At the r²SCAN level, interstitial B diffusion in ordered ferroelectric Hf₀.₅Zr₀.₅O₂ (-1 charge state) shows a migration barrier along [0 0 1] of 1.51 eV, an upper bound to the energy barrier for 2D migration in the (0 1 0) plane of 2.00 eV and an Em (3D, upper bound) of 2.74 eV.
According to r2SCAN+U, CaCr₃O₁₄P₄ in P2₁/c, No. 14 has a number of 3d electrons per chromium atom in filled states of 4.4, an occupied Cr 3d band center relative to the valence band maximum of -1.95 eV, a number of 3p electrons per phosphorus atom in filled states of 1.0, an occupied P 3p band center relative to the valence band maximum of -8.04 eV, a number of 2p electrons per oxygen atom in filled states of 4.9 and an occupied O 2p band center relative to the valence band maximum of -5.92 eV.
According to r2SCAN with HSE06 band edges, a Ga antisite on the S site in tetragonal AgGaS₂ (remark: further charges may be stable) has a ZPL for capture of a valence-band hole (initial charge state 0) of 1.23 eV, a lattice reorganization energy λ (h⁺ capture, initial q = 0) of 0.27 eV, an average vibrational quantum for hole capture by a center of charge 0 of 24 meV, a lower bound on the HR factor for hole capture at charge 0 of 11.4, a classical barrier height Eb for nonradiative h⁺ capture at q = 0 of 0.85 eV and an emission peak energy for radiative hole capture in charge state 0 of 0.96 eV.
At the r2SCAN+rVV10 level, Cs₃I₈K₃Sr in R3̄m, No. 166 shows a distance between the nearest strontium and iodine atoms of 3.30 Å, a distance between the nearest potassium and iodine atoms of 3.51 Å and a distance between the nearest cesium and iodine atoms of 3.80 Å.
According to GGA-PBEsol, GaPdPt₂Sc₄ in R3̄m, No. 166 has a bulk modulus of 127 GPa.
According to r2SCAN+U+rVV10, I₈MgV₃ in C2/m, No. 12 has a valence-band density-of-states effective mass of 6.3 m0, an effective density of states in the valence band at room temperature of 4e+20 per cm³ and a separation of the two highest valence bands in the VBM spin channel of 0.04 eV.
According to r2SCAN+rVV10, H₃Na in C2/m, No. 12 has an average QTAIM charge of Na of 0.84 e and an average QTAIM charge of H of -0.28 e.
At the BLYP level, LuCoC2 in Amm2 shows a magnetic moment per atom of 0.0 μB/atom.
At the r²SCAN level, Nb as a dilute alloying solute in As₂Ni₄Y in P4₂/mnm, No. 136 (remark: it replaces Y) shows a solution energy referenced to the solute chemical potential at saturation of 0.70 eV and a volume change of the host lattice of -8.6 Å³ per solute atom.
According to r2SCAN shifted to the HSE06 gap, KHoSiS4 in P21 (remark: 4f levels left out) has a direct absorption onset at α = 1 μm⁻¹ of 4.16 eV, a calculated E_onset − Eg of 0.26 eV, a direct absorption onset at α = 10 μm⁻¹ of 4.59 eV, an absorption coefficient at 589 nm from direct transitions of 0.00 per μm and a photovoltaic efficiency limit of a 0.5 μm film from direct optical transitions of 0.0 %.
At the r²SCAN level, B₃Fe₈Sn₂ in Pmmn, No. 59 shows a DOS at EF with SOC of 0.49 per eV per atom.
According to r²SCAN, Fe₃PdPt₆ in P2₁/m, No. 11 has a Fermi-level density of states of 0.64 per eV per atom.
At the r²SCAN level, Bi₄La₂O₉ in C2, No. 5 shows an effective e33 along the optimum direction of 1.77 C/m², a maximum d33 over all directions of 24.0 pC/N, a highest shear-mode piezoelectric charge coefficient of 56.4 pC/N, a magnitude of the hydrostatic piezoelectric strain constant of 6.2 pC/N, a longitudinal piezoelectric g constant maximised over direction of 59.5 mV m/N and a largest electromechanical coupling k_t² of 7.0 %.
According to r²SCAN, B₂BaO₆Si in R3̄, No. 148 (at 600 K) has a median speed of heat-carrying phonons along the highest-κ direction of 2.9 km s⁻¹ and a median relaxation time τ of the heat carriers in the direction of maximum thermal conductivity of 0.71 ps.
According to r2SCAN+rVV10, a LaPd₃ (100)/TiAl₃ (001) stack has a work of separation W_sep of 4.44 J/m^2, a shortest interatomic distance across the interface of 2.46 Å and a ΔΦ (LaPd₃ relative to TiAl₃) of 0.56 eV.
At the GGA-PBEsol level, hcp Ru in P6₃/mmc, No. 194 (+1.5% uniaxial strain along [11-20]) shows a minimum optical phonon frequency ω_min at the Γ point (imaginary modes negative) of 197.9 1/cm.
At the r²SCAN level, BiGaO₅Sr₂ in Cmc2₁, No. 36 shows an E above hull of 105 meV atom⁻¹, a cohesive energy (E_coh) of 4.80 eV per atom, a crystallographic density Dx of 6.46 g/cm³ and a formation energy with SOC of -2.210 eV per atom.
According to r2SCAN with HSE06 band edges, substitutional Nb on the W site in BaO₄W-II (site 4e at 0.01 0.16 0.42) (remark: further charges may be stable) has a spectral width of the emission at room temperature (e⁻ capture, initial q = 0) of 0.77 eV.
According to r2SCAN+rVV10 with HSE06 band edges, Fm-3m KBr(100) on Fmmm Rb2P3(001) has an Ev(KBr) - Ev(Rb₂P₃) of -4.81 eV and an Ec(KBr) - Ec(Rb₂P₃) of -0.647 eV.
According to r2SCAN with HSE06 band edges, Eu on Sc's site in ScWN3 in R3c (in equilibrium with the phases into which the crystal would decompose) (remark: further charges may be stable) has an energy of formation for net charge -1 with the electron chemical potential at the VBM of 2.42 eV.
At the rev-vdW-DF2 level, Au₂NSr₄ (100) in I4/mmm, No. 139 (5.1 Å film) shows a WF of 2.6 eV.
At the r2SCAN+rVV10 level, AuMgRbSe₂ in Cmme, No. 67 shows an upper limit of the phonon spectrum of 347 1/cm, a phonon band centre of 127 1/cm, an equivalent Debye temperature for the first phonon frequency moment of 244 K, a maximum phonon gap width Δω_max of 29 1/cm, a zero-point vibrational energy of 23.7 meV atom⁻¹ and a specific heat capacity at constant volume cV (T = 298 K) of 0.256 J/g·K.
According to r²SCAN, AcAlPd₄ in Cmmm, No. 65 has a number of 3p electrons per aluminum atom in filled states of 2.1 and a centre of gravity of the occupied Al 3p states with respect to the Fermi energy of -3.30 eV.
According to r2SCAN's bands fitted to HSE06's (with spin-orbit coupling), BaPdS₂ in Cmcm, No. 63 has an Eg used (HSE06+SOC) of 1.19 eV.
According to r²SCAN, CdGeLi₂S₄ in Pmn2₁, No. 31 has a mean atomic volume of 21 Å³/atom. Measurements on CdGeLi2S4 (Pmn21) find a volume of 21.10 Å³/atom (296 K, diffraction).
At the r2SCAN+rVV10 level, F₈O₂ReSb in P2₁/c, No. 14 shows a distance between the nearest rhenium and oxygen atoms of 1.66 Å, a distance between the nearest rhenium and fluorine atoms of 1.82 Å and a distance between the nearest antimony and fluorine atoms of 1.86 Å.
At the HSE06 level, Al₇NiRh₂Ru₄ in C2/m, No. 12 (at 9 GPa) shows a calculated E_gap of 0.0 eV.
At the r²SCAN level, orthorhombic S₂Si shows an a-axis lattice constant of 5.785 Å and a b of 9.928 Å. Experiment gives it a = 5.564 Å (structure determination, on the paper's own axes).
According to r2SCAN+rVV10, an YSi (001)/SrMg (100) stack, fit 4 has a work of separation W_sep of 1.55 J/m^2, a shortest interatomic distance across the interface of 2.61 Å and a ΔΦ (YSi relative to SrMg) of -0.188 eV.
At the GGA-PBEsol level, BaSiP2O8 in C2/m (-2% uniaxial strain along [010]) shows a mean atomic volume of 12 Å³/atom.
According to r2SCAN+rVV10, Ca₄Pt in Cmce, No. 64 has a Fermi-level density of states of 0.60 per eV per atom.
According to r²SCAN, Cu₃La₃Ni in C2/m, No. 12 has an average QTAIM charge of La of 1.22 e, an average QTAIM charge of Ni of -0.87 e and an average QTAIM charge of Cu of -0.93 e.